First-principles data

Formula, Space group, Method, Theoretical energy gap [eV], experiment
Ga2MnSe4, "I-42m, No. 121", hybrid DFT (HSE06), 1.9, "Ga2MnSe4 (defective chalcopyrite, I-4): band gap 2.67 eV (single crystal, 0 K, temperature-dependent optical absorption)"